Computed values

RbPb2PuCl8 (Pmmm) | r²SCAN+rVV10 | volume 28.5 A^3/atom
CoPt₃ (Pm3̄m) | DFT (PBEsol) | volume 14.0 A^3/atom [measured: volume 14.06 Å³/atom (diffraction)]
KBaB₅O₉ (P2₁/c) | rVV10 | volume 12.4 A^3/atom [measured: volume 12.29 Å³/atom (296 K, diffraction)]
Na₂LaScSeS₃ (Pm), (010) in-plane biaxial strain of +2% | vdW-DF3-opt2 | volume 23.9 A^3/atom
Ba₃RaF₈ (Pm3̄m) | r²SCAN+D3(BJ) | volume 20.1 A^3/atom
CsKBa2I6 (R3) | r²SCAN+rVV10 | volume 53.6 A^3/atom
Al₅NAs₃Sb (Cm) | hybrid DFT (HSE06) | volume 20.8 A^3/atom
Tl₂CrS₃ (C2/c) | r²SCAN+rVV10 | volume 24.6 A^3/atom
Cs₂BaSn₂Te₄ (C2/m) | optB88-vdW | volume 43.3 A^3/atom
HfZrTlB₂ (P3̄m1) | DFT (r2SCAN) | volume 15.4 A^3/atom
C38H8F20Mo2N2O8 (P-1) | r²SCAN+rVV10 | volume 11.3 A^3/atom
BaSr5Mg4 (P4/mmm) | DFT (r2SCAN) | volume 41.9 A^3/atom
YGaV₂O₈ (I4̄) | DFT (PBEsol) | volume 10.7 A^3/atom
Mg₂CoNiGe₂ (Ibam) | DFT (r2SCAN) | volume 15.5 A^3/atom
rock-salt scandium phosphide (Fm3̄m) | MACE-MPA-0 (machine-learned potential) | volume 18.7 A^3/atom [measured: volume 18.74 Å³/atom (diffraction)]
KZn₂BO₃Cl₂ (R32) | DFT (PBEsol) | volume 20.5 A^3/atom
thorium digermanide (Cmcm) | DFT (r2SCAN) | volume 23.6 A^3/atom
V8Mo (I4/mmm) | PET-MAD-S 1.6 (machine-learned potential) | volume 13.8 A^3/atom
Li5CuTe3 (C2/c) | DFT (r2SCAN) | volume 21.9 A^3/atom
Nb₃W₅ (Im3̄m) | optB86b-vdW | volume 16.5 A^3/atom
Ba₃NiScGeO₄ (P4/nmm) | r²SCAN+rVV10 | volume 18.4 A^3/atom
Hg₂TiSe₂S₂ (Fmm2) | hybrid DFT (HSE06) | volume 27.7 A^3/atom
C₁₈N₂S₂Br₂F₁₀ (P2₁/c) | r²SCAN+rVV10 | volume 13.6 A^3/atom [measured: volume 14.10 Å³/atom (110 K, diffraction)]
C₂H₃N₅O₂ (P2₁/c) | r²SCAN+rVV10 | volume 9.9 A^3/atom [measured: volume 10.71 Å³/atom (200 K, diffraction)]